Computed values

Compound & Symmetry & Case & Functional & Remark & Total magnetic moment per atom [Bohr magnetons per atom] & measured \\
\hline
tetragonal MnPdPtZn & I-4m2 & - & r²SCAN & - & 0.00 & - \\
MoAl12 & Im-3 & - & r2SCAN+rVV10 & - & 0.00 & - \\
NdNiGe3 & Cmmm & - & r²SCAN & 4f moments left out & 0.00 & - \\
trigonal FeKO8S2 & P-3 & - & r2SCAN+U & - & 0.00 & - \\
2H-NbS2 & P63/mmc & - & rev-vdW-DF2 & - & 0.00 & - \\
alpha-MnMoO4 & C2/m & - & B3LYP & in its own antiferromagnetic order & 0.00 & - \\
Zr4Co3Ge & Pm & - & r²SCAN & - & 0.07 & - \\
orthorhombic Co2CuSn & Amm2 & - & LDA & - & 0.22 & - \\
tetragonal GeMnNi14 & P4/mmm & - & r²SCAN & - & 0.78 & - \\
monoclinic CoLi3MnNiO6 & C2 & - & r2SCAN+U & - & 0.00 & - \\
cubic O7P2Y & Pa-3 & - & r²SCAN & - & 0.10 & - \\
cubic Co4PtW & F-43m & - & MVS & - & 1.04 & - \\
monoclinic GeMoSe5 & P21/c & - & r2SCAN+rVV10 & - & 0.00 & - \\
rhombohedral CGd2 & R-3m & -3% uniaxial strain along [0001] & PBEsol+SOC & - & 5.09 & unstrained CGd2 (anti-CdCl2-type layered rhombohedral, R-3m): saturation moment per atom 5.2 μB (single crystal, 2 K, vibrating sample magnetometry) \\
orthorhombic Cu3Pd5 & Cmmm & - & r2SCAN+rVV10 & - & 0.00 & - \\
NiAs2 & C2/c & - & HSE06 & - & 0.00 & - \\
monoclinic CaFe2O8P2 & C2/c & - & r2SCAN+U & - & 0.31 & - \\
Ac2PdSiO6 & P21/c & - & r²SCAN & - & 0.00 & - \\
CsDyCdTe3 & Cmcm & - & r2SCAN+rVV10 & 4f moments left out & 0.00 & - \\
tetragonal Ga4La2NiRh3 & P-4m2 & - & r²SCAN & - & 0.02 & - \\
hexagonal MnNi5 & P-62m & -2.25% biaxial strain in the (0001) plane, other dimensions held & mBEEF & - & 1.13 & - \\
hexagonal AgCeGe & P63mc & - & PBEsol & - & 0.32 & - \\
tetragonal Ge3MnPd4Sr2 & P-4m2 & - & r²SCAN & - & 0.00 & - \\
rhombohedral K6O6Pu & R-3 & - & r²SCAN & - & 0.15 & - \\
orthorhombic Co2GaLa2 & Immm & - & r²SCAN & - & 0.00 & - \\
hexagonal BCa3N3 & P63/m & - & HSE06 & - & 0.00 & - \\
orthorhombic CeS3Yb & Cmcm & - & r²SCAN & - & 0.00 & - \\
La2CrAl3 & P63/mmc & (10-10) surface, 4.9 Å film & r²SCAN & - & 0.49 & - \\
Cu2SeS & P-3m1 & - & r²SCAN & - & 0.00 & - \\
hexagonal B6CrNb2 & P6/mmm & - & r2SCAN+SOC & - & 0.23 & - \\
monoclinic Cr5MoRh6 & P2/m & - & r²SCAN & - & 0.00 & - \\
monoclinic O10Zr9 & C2 & - & r²SCAN & - & 0.00 & - \\